{"formula": "Si5C", "sg": "P3m1, #156", "case": "at the lattice parameters of Ge5C", "xc": "LDA", "remark": "without LO-TO splitting", "top zone-centre optical mode [1/cm]": 689}
{"formula": "AuPdCa", "sg": "Imma, #74", "xc": "PBEsol", "remark": "without LO-TO splitting", "top zone-centre optical mode [1/cm]": 232}
{"formula": "Pb5SSeTe3", "sg": "R3m, #160", "xc": "PBEsol", "remark": "without LO-TO splitting", "top zone-centre optical mode [1/cm]": 209}
{"formula": "Ga2ZnO4", "sg": "Imma, #74", "xc": "r2SCAN", "remark": "without LO-TO splitting", "top zone-centre optical mode [1/cm]": 722, "experimental value": "Ga2ZnO4 (Fd-3m): highest zone-centre phonon 714 cm⁻¹ (Raman)"}
{"formula": "LaBa3", "sg": "P-6m2, #187", "xc": "vdW-DF3-opt1", "remark": "without LO-TO splitting", "top zone-centre optical mode [1/cm]": 96}
{"formula": "cubic SnBaO3", "xc": "r2SCANh", "remark": "without LO-TO splitting", "top zone-centre optical mode [1/cm]": 628, "experimental value": "highest zone-centre phonon 723 cm⁻¹ (cubic perovskite, single crystal, LO3 mode, flux-grown, far-IR spectroscopy)"}
{"formula": "CuAgHf2", "sg": "P4mm, #99", "xc": "HSE06", "remark": "without LO-TO splitting", "top zone-centre optical mode [1/cm]": 171}
{"formula": "InCuSr2O3S", "sg": "P4/nmm, #129", "case": "under biaxial strain of +1.6% in the (001) plane, other dimensions fixed", "xc": "HSE06", "remark": "without LO-TO splitting", "top zone-centre optical mode [1/cm]": 611}